Computed values

## PdPtAl2 in P21
DFT (r2SCAN) results
volume: 14.4 Å³/atom

## In$_4$As$_3$Te in I$\bar{4}$2m
r2SCAN+rVV10 results
volume: 31.0 Å³/atom

## TaPtAl in F-43m, -3.6% uniaxial strain along [110]
SevenNet-0 (machine-learned potential) results
volume: 18.5 Å³/atom

## NdYIn$_2$Al$_4$ in P4/mmm
DFT (PBEsol) results
volume: 20.8 Å³/atom

## CsSbClF3 in I-42m
DFT (r2SCAN) results
volume: 23.9 Å³/atom
lab value: volume = 23.79 Å³/atom (diffraction)

## Y4Al3N7 in R3m
DFT (r2SCAN) results
volume: 11.9 Å³/atom

## TaAuCu in P4/nmm
PET-OMat-S (machine-learned potential) results
volume: 16.1 Å³/atom

## ScBe$_{13}$ in Fm$\bar{3}$c
DFT (r2SCAN) results
volume: 9.0 Å³/atom